Calculated properties

| crystal | space group | case | functional | remark | result | observed |
|---|---|---|---|---|---|---|
| Zr2Fe2Ir4CoNi3Ga4 | #42 | - | PET-OMat-S (machine-learned potential) | - | formation energy from the elements -0.44 eV atom⁻¹ | - |
| BaSr3Ag4Se6 (barium strontium silver selenide) | #8 | - | N12 | - | formation energy from the elements -1.06 eV atom⁻¹ | - |
| RbLuSe2 (rubidium lutetium selenide) | #166 | T = 600 K | r²SCAN+rVV10 | - | cubic force at classical thermal amplitudes (% of harmonic) 29; 100 × τ_4ph⁻¹/τ_total⁻¹ for heat-carrying modes 14; coherence contribution to lattice thermal conductivity in percent 6 | - |
| HfTi2S6 | C2/m | - | r²SCAN+D3(BJ) | - | theoretical band gap Eg 0.46 eV | - |
| Mg2ZnSi (magnesium zinc silicide) | #38 | - | HSE06 | - | theoretical band gap Eg 0.00 eV | - |
| ordered Mo0.5W0.5N | #187 | 4/4 superlattice | r2SCAN | - | electronic density of states near the Fermi level (within about 0.4 eV) 0.545 states/eV per atom | - |
| ordered Sn0.5Si0.5O2 | #17 | - | HSE06 | - | theoretical band gap Eg 4.76 eV | - |
| Ni-Co-Al compound Ni2CoAl | #216 | - | r2SCAN | - | Re(ε) at 633 nm -11; optical dielectric constant (imaginary part, 633 nm) 16 | - |
| LaPd2Al4Si (lanthanum palladium aluminum silicide) | #129 | - | r2SCAN | - | unscreened free-electron (Drude) plasma energy 4.54 eV; minimum principal-axis bare plasma energy ħω_p,min 2.95 eV; lowest plasmon excitation energy 14.85 eV; absorptance averaged over the solar spectrum in the opaque limit 40 %; VLT (10 nm film) 31 %; hyperbolic bandwidth 0.00 eV | - |
| Ge3TeSe2 | #156 | point defect F_Se, 1c (2/3, 1/3, 0.12), at the chemical potentials most favorable to the defect | r²SCAN+rVV10 with HSE06 band edges | further charges may be stable | E_form at the VBM (q = +1) 0.97 eV; E_form at the VBM (q = 0) 1.58 eV; E_form at the VBM (q = -1) 2.03 eV | - |
| Fe-Pt-Pd compound Fe5Pt4Pd | #47 | at 4 GPa | PBEsol+DMFT | - | largest screened d-shell local moment in the paramagnetic phase 2.601 μ_B; maximum instantaneous local moment of a d shell 2.818 μ_B | - |
| ZrAuGe | Pnma | - | r2SCAN | - | zirconium 4d density of states at the Fermi energy per eV per zirconium atom 0.86; gold 5d density of states at the Fermi energy per eV per gold atom 0.10; germanium 4s density of states at the Fermi energy per eV per germanium atom 0.014; germanium 4p density of states at the Fermi energy per eV per germanium atom 0.12 | - |
| FePt2Pd6 | C2/m | - | PBEsol | - | atomic volume 14.4 Å³ per atom | - |
| La-Mg-Ga compound La5Mg4Ga | #123 | - | r2SCAN | - | shear modulus G 20.1 GPa; Young modulus 51.1 GPa; negative ratio of transverse to axial strain 0.27; volumetric mass density 4.67 g/cm3; bulk modulus (K) 36.7 GPa; universal anisotropy index A^U 2.9 | - |
| Cr-Co-Ir compound CrCoIr2 | #63 | - | r2SCAN | - | σ_abs/V for a small spherical nanoparticle in water at λ = 400–700 nm 7.3 μm²/μm³; σ_abs/V for a small spherical nanoparticle in water at λ = 700–1350 nm 2.8 μm²/μm³ | - |
| Cd4ZnSe2Te3 | Imm2 | - | MACE-MPA-0 (machine-learned potential) | - | lowest optical-branch frequency at the BZ center (negative for an imaginary mode) 29.62 cm-1 | - |
| Cu-Au-In compound CuAu3In | #59 | - | r2SCAN | - | density of states at the Fermi level 0.34 per eV per atom | - |
| Ag2MgSiS4 | I-4 | S vacancy, in the growth that favours it most | r²SCAN with HSE06 band edges | - | E_form at the VBM (q = +2) 0.63 eV; E_form at the VBM (q = +1) 1.90 eV; E_form at the VBM (q = 0) 2.20 eV; E_form at the VBM (q = -1) 4.76 eV | - |
| NbOBr2 | #5 | - | r²SCAN+rVV10 | - | niobium electric field gradient (Vzz) -18.0 ×10²¹ V/m²; Nb-site field-gradient asymmetry parameter 0.15; Nb quadrupolar coupling constant CQ (absolute value) 140 MHz; highest Nb NQR frequency 23.2 MHz; oxygen electric field gradient (Vzz) -2.43 ×10²¹ V/m²; O-site field-gradient asymmetry parameter 0.13 | - |
| Sc2W3O12 | Pbcn | interstitial Sc, in the growth that favours it most | r²SCAN with HSE06 band edges | further charges may be stable | E_form at the VBM (q = +3) -7.40 eV; E_form at the VBM (q = +2) -3.89 eV; E_form at the VBM (q = +1) 0.52 eV; E_form at the VBM (q = 0) 5.82 eV | - |
| 3C-SiC | F-43m | +4.5% biaxial strain in the (111) plane | GFN1-xTB (tight binding) | - | atomic volume 12.1 Å³ per atom | unstrained SiC (F-43m): volume 10.35 Å³/atom (diffraction) |
| Y-Ni-Cu-Sn compound YNi4CuSn2 | #166 | - | r2SCAN | - | interband contribution to ε2 at 3 eV 6.4; interband contribution to ε2 at 5 eV 7.6 | - |
| La-Y-Au compound LaY2Au6 | #71 | - | r2SCAN | - | hyperbolic bandwidth 0.00 eV; mean imaginary part of the interband dielectric function from 800 to 2500 nm 34 | - |
| RbSbO2 | #15 | - | r²SCAN+D4 | - | static εr 9.2 | - |